crystal, symmetry, system, functional, remark, result, experiment
Nb-Pd compound Nb3Pd, "Pm-3n, No. 223", -, DFT-r2SCAN, -, energy of formation -0.17 eV per atom, -
CsPaO3 (cesium protactinium oxide), "Pm-3m, No. 221", -, DFT-HSE06, -, calculated least direct gap 4.93 eV, -
Ni-Ir-Bi compound NiIrBi6, "C2/m, No. 12", -, r2SCAN+rVV10, -, states at Fermi level with spin-orbit coupling 0.47 per eV per atom, -
CsTeSe3(001), "P2_1/c, No. 14", thickness t = 13.1 Å, DFT-HSE06, -, calculated band gap 1.34 eV, -
In2CoNiSb2 (indium cobalt nickel antimonide), "R3m, No. 160", -0.5% isotropic strain within the (10-10) plane, DFT-PBEsol, -, "density of states within about 0.2 eV of the Fermi level 0.353 states/eV per atom; energy relative to the unstrained cell 0.463 meV/atom; mean in-plane stress, positive in tension -0.794 GPa", -
C8H6O2N2S4, "P-1, No. 2", -, r2SCAN+rVV10 shifted to the HSE06 gap, -, refractive index at long wavelengths 2.27; electronic permittivity 5.15; refractive index at 589 nm 2.69; birefringence at long wavelengths 1.317; birefringence at 589 nm 2.260; onset of direct absorption at 1 per μm 1.86 eV, -
ordered CdAs0.5P0.5, "P2_1/c, No. 14", -, HSEsol, -, net moment 0.00 μB per atom, -
Na2Pb2InBr7, Imm2, -, r2SCAN shifted to the HSE06 gap with spin–orbit coupling, -, refractive index at long wavelengths 2.18; electronic permittivity 4.74; refractive index at 589 nm 2.36; birefringence at long wavelengths 0.138; birefringence at 589 nm 0.210; onset of direct absorption at 1 per μm 1.73 eV, -
Fe3Al2Si (iron aluminum silicide), "P6_3/mmc, No. 194", -, MACE-MPA-0 (machine-learned potential), -, shear modulus (Hill average) 69.47 GPa; Young's modulus (Hill average) 183.4 GPa; elastic constant C11 284.6 GPa; elastic constant C12 134.6 GPa; elastic constant C13 95.66 GPa; elastic constant C33 306.2 GPa, -
NaCl-type InAs, -, uniaxial strain ∥ [110]: -3%, DFT-HSE06, without LO-TO splitting, top optical phonon 124 cm⁻¹, "unstrained InAs (F-43m): highest zone-centre phonon 221.8 cm⁻¹ (polycrystal, 295 K, micro-Raman)"
ordered Hf0.5Zr0.5O2, "P-1, No. 2", Al incorporated on the Zr sublattice (Al_Zr), r2SCAN with HSE06 band edges, -, unpaired electrons (charge +1) 0.00; unpaired electrons (charge 0) 1; unpaired electrons (charge -1) 0.00, -
P63/mmc MoTe2(0001) on P42/mmc PtS(100), -, -, r2SCAN+rVV10 with HSE06 band edges, -, valence offset (film less substrate) -0.617 eV; conduction offset (film less substrate) -0.975 eV, -